tetragonal zircon BiVO4 (space group I41/amd, no. 141) by DFT-r2SCAN => lowest zone-centre optic mode frequency (negative when imaginary) 68.21 1/cm, mean phonon thermal conductivity κph at a temperature of 300 K 2.242 W/mK, in-plane (⊥ c) lattice thermal conductivity at room temperature 1.923 W/mK, c-axis component of the lattice thermal conductivity tensor at room temperature 2.880 W/mK, average κL at room temperature (isotopically pure) 2.243 W/mK; vs lab value: BiVO4 (C2/c): thermal conductivity 1.74 W/(m K) (polycrystal, 96% dense, 295 K, laser flash diffusivity with DSC heat capacity)
rhombohedral SiGe (space group R-3m, no. 166) by GFN1-xTB (tight binding) => lowest zone-centre optic mode frequency (negative when imaginary) 48.44 1/cm
monoclinic PtSnSeS2 (space group C2/m, no. 12), (010)-plane biaxial strain: -2.25%, cell clamped out of plane by rVV10 => lowest zone-centre optic mode frequency (negative when imaginary) 26.85 1/cm
monoclinic VNi5 intermetallic (space group C2/m, no. 12) by DFT-r2SCAN => lowest zone-centre optic mode frequency (negative when imaginary) 181.1 1/cm
Ir2AuZn3 (space group P4/mmm) by PET-OMAD-S (machine-learned potential) => lowest zone-centre optic mode frequency (negative when imaginary) 76.82 1/cm
trigonal copper zirconium phosphide (Cu2ZrP2) (space group P-3m1, no. 164), uniaxial strain ε = +1.5% along [0001] by DFT-HSE06 => lowest zone-centre optic mode frequency (negative when imaginary) 111.1 1/cm
LaPt2Al2B (space group P4/mmm) by MACE-MPA-0 (machine-learned potential) => lowest zone-centre optic mode frequency (negative when imaginary) -55.01 1/cm
HfSn2Se6 (space group C2/m) by rVV10 => lowest zone-centre optic mode frequency (negative when imaginary) 23.47 1/cm
monoclinic Ac2Lu2Te5S (space group Cm, no. 8), biaxial ε∥ = -1.6%, (010) plane by DFT-r2SCAN => lowest zone-centre optic mode frequency (negative when imaginary) 37.63 1/cm
VIr2Zn (space group P4/mmm), +2% biaxial strain in the (001) plane by DFT-PBEsol => lowest zone-centre optic mode frequency (negative when imaginary) 88.24 1/cm
Li2Mg2SbP (space group P4mm) by PET-OMat-S (machine-learned potential) => lowest zone-centre optic mode frequency (negative when imaginary) -123.1 1/cm
orthorhombic hafnium nickel silicide (Hf2NiSi2) (space group Immm, no. 71) by DFT-PBEsol => lowest zone-centre optic mode frequency (negative when imaginary) 127.7 1/cm